First-principles data

According to PBEsol, harmonic, ZrAs in Fm-3m has a ratio of upper to lower edge frequency of the lowest phonon band gap (PBEsol, 1 if no gap) of 1.41, a phonon zero-point energy (ZPE) with the PBEsol functional of 30.3 meV/atom, a S_vib (298 K, PBEsol) of 68.4 J/(mol K) and a constant-volume heat capacity at 298 K (PBEsol, harmonic approximation) of 47.0 J/(mol K).
According to PBEsol, zircon-type CaCrO4 has a lowest q = 0 optical phonon frequency ν_opt (minus sign if imaginary) of 63.46 1/cm, a mean linear thermal expansivity at room temperature of 8.222 10⁻⁶/K, a CTE perpendicular to c at room temperature of 5.041 10⁻⁶/K, a CTE ∥ c at room temperature of 14.58 10⁻⁶/K, a Gruneisen gamma at room temperature of 0.835 and a C_P(T = 300 K) of 110.82 J/(mol K). In experiments on it, the linear thermal expansion coefficient is 20.6 10⁻⁶/K (powder, along c, 298 to 848 K, variable-temperature X-ray diffraction).
At the PET-OMAD-S (machine-learned potential) level, CuSe2 in Pa-3 shows a lowest q = 0 optical phonon frequency ν_opt (minus sign if imaginary) of 70.89 1/cm, a mean linear thermal expansivity at room temperature of 12.47 10⁻⁶/K, a Gruneisen gamma at room temperature of 1.318, a C_P(T = 300 K) of 73.23 J/(mol K) and a S_298.15 of 118.02 J/(mol K).
At the PBEsol level, Al4As3N in P-43m shows a mean linear thermal expansivity at room temperature of 3.998 10⁻⁶/K, a Gruneisen gamma at room temperature of 0.586, a C_P(T = 300 K) of 169.28 J/(mol K) and a S_298.15 of 196.40 J/(mol K).
According to r²SCAN, harmonic, NaLiMoO4 in P4122 (element: Li) has an upper edge divided by lower edge of the lowest-frequency gap in the r2SCAN phonon spectrum (set to 1 without a gap) of 1.74, a r2SCAN ZPE of 67.0 meV/atom, a lattice vibrational entropy (r2SCAN, T = 298 K) of 145.6 J/(mol K), a centroid of the Li-projected phonon DOS calculated with r2SCAN of 263 1/cm, an average force constant of the Li atoms from the r2SCAN meta-GGA of 32 N/m and an RMS displacement of Li along one axis at 0 K (r2SCAN) of 0.1028 Å.
At the LDA level, Li2MgTl in Fm-3m shows a lowest q = 0 optical phonon frequency ν_opt (minus sign if imaginary) of 138.1 1/cm, a mean linear thermal expansivity at room temperature of 33.80 10⁻⁶/K, a Gruneisen gamma at room temperature of 1.654, a C_P(T = 300 K) of 94.64 J/(mol K) and a S_298.15 of 128.16 J/(mol K).
At the PET-OMAD-S (machine-learned potential) level, ilmenite CdSnO3 in R-3 shows a lowest q = 0 optical phonon frequency ν_opt (minus sign if imaginary) of 100.8 1/cm, a mean linear thermal expansivity at room temperature of 9.052 10⁻⁶/K, a Gruneisen gamma at room temperature of 1.410, a C_P(T = 300 K) of 101.75 J/(mol K) and a S_298.15 of 112.85 J/(mol K).
According to PBEsol, quasi-harmonic to first order, at constant pressure, with the electrons' part, if any, LiPd2Ga3 in P-3m1 has an isobaric heat capacity C_p at room temperature (PBEsol) of 146.4 J/(mol K).
At the PET-OMAD-S (machine-learned potential) level, elpasolite Cs2NaScF6 shows a lowest q = 0 optical phonon frequency ν_opt (minus sign if imaginary) of 73.58 1/cm, a mean linear thermal expansivity at room temperature of 34.04 10⁻⁶/K, a Gruneisen gamma at room temperature of 1.778, a C_P(T = 300 K) of 238.1 J/(mol K) and a S_298.15 of 322.6 J/(mol K).
At the PET-OMAD-S (machine-learned potential) level, LuRu2Si2 in I4/mmm shows a lowest q = 0 optical phonon frequency ν_opt (minus sign if imaginary) of 78.95 1/cm, a mean linear thermal expansivity at room temperature of 7.712 10⁻⁶/K, a Gruneisen gamma at room temperature of 1.588, a C_P(T = 300 K) of 111.70 J/(mol K) and a S_298.15 of 148.60 J/(mol K).
According to PBEsol, ordered Rb0.25K0.75I in Pm-3m has a mean linear thermal expansivity at room temperature of 42.18 10⁻⁶/K, a Gruneisen gamma at room temperature of 1.631, a C_P(T = 300 K) of 52.42 J/(mol K) and a S_298.15 of 110.26 J/(mol K).
According to PBEsol, quasi-harmonic to first order, at constant pressure, NbSiSb in P4/nmm has an isobaric heat capacity C_p at room temperature (PBEsol) of 68.7 J/(mol K).
According to PBEsol, ordered K0.25Na0.75F in Pm-3m has a mean linear thermal expansivity at room temperature of 39.67 10⁻⁶/K, a Gruneisen gamma at room temperature of 1.909, a C_P(T = 300 K) of 49.46 J/(mol K) and a S_298.15 of 61.86 J/(mol K).
According to PET-MAD, harmonic (on a structure that the potential relaxed and DFT didn't), Nb2I7Cl in Cc has an upper-to-lower edge frequency ratio of the lowest phonon band gap (machine-learning potential, 1 if no gap) of 1.07, a zero-point energy from a machine-learned potential of 20.3 meV/atom, a S_vib (298 K, MLIP) of 470 J/(mol K) and a harmonic heat capacity at 298 K by a learned potential of 242 J/(mol K).
At the a learned potential, harmonic, at constant volume, on a structure that the potential relaxed and DFT didn't level, Ca2BiI in R-3m shows a harmonic heat capacity at 298 K by a learned potential of 96.8 J/(mol K).
At the a learned potential, harmonic, on a structure that the potential relaxed and DFT didn't level, K2Hg6S7 in P-421m (element: K) shows an upper-to-lower edge frequency ratio of the lowest phonon band gap (machine-learning potential, 1 if no gap) of 1.11, a zero-point energy from a machine-learned potential of 27.4 meV/atom, a S_vib (298 K, MLIP) of 633 J/(mol K), a K phonon band center (MLIP) of 98 1/cm and a 1D u_rms (K, 298 K, ML potential) of 0.179 Å.
At the PBEsol+DMFT at 600 K with a fixed double counting level, TiCoH in Pmma (double counting: fixed, kelvin: 600) shows a relative DMFT spectral weight of the magnetic ions at the poorer gap edge (taken as 0 for no gap or a gap set by a wide band) of 0.0 % and an electronic heat capacity coefficient by DMFT of 10.8 mJ/(mol K²).
At the PET-OMAD-S (machine-learned potential) level, δ′-NbN in P63/mmc shows a S_298.15 of 32.48 J/(mol K). In the lab, NbN (phase not stated) shows a standard entropy of 8.25 cal/(mol K) (298 K).
According to PBEsol, harmonic, at constant volume, NaN3 in I4/mcm (element: Na) has a constant-volume heat capacity at 298 K (PBEsol, harmonic approximation) of 72.0 J/(mol K). Experimentally, NaN3 (R-3m) has a heat capacity of 76.6 J/(mol K) (298 K).
According to a learned potential, quasi-harmonic to first order, at constant pressure, on a structure that the potential relaxed and DFT didn't, GdNiZnGa3 in Cmcm has a heat capacity at constant pressure at 300 K by a learned potential of 146.4 J/(mol K).
According to PET-OMAD-S (machine-learned potential), hexagonal NbB2 (at 6 GPa) has a S_298.15 of 39.27 J/(mol K). When NbB2 (P6/mmm) at ambient pressure is measured, the standard entropy is 38.1 J/(mol K) (298.15 K, low-temperature heat capacity).
According to r²SCAN, harmonic, at constant volume, Na5Lu6AuS12 in C2 has a C_V(298 K) from r2SCAN harmonic phonons of 557 J/(mol K).
At the PET-OMAD, quasi-harmonic to first order, at constant pressure (on a structure that the potential relaxed and DFT didn't) level, NbIr3 in Pm-3m shows a heat capacity at constant pressure at 300 K by a learned potential of 96.4 J/(mol K).
According to r²SCAN, harmonic, Na2Ni3S4 in Fmmm (element: Na) has an upper edge divided by lower edge of the lowest-frequency gap in the r2SCAN phonon spectrum (set to 1 without a gap) of 1.03, a r2SCAN ZPE of 38.3 meV/atom, a lattice vibrational entropy (r2SCAN, T = 298 K) of 283.5 J/(mol K), a centroid of the Na-projected phonon DOS calculated with r2SCAN of 97 1/cm and an average force constant of the Na atoms from the r2SCAN meta-GGA of 14 N/m.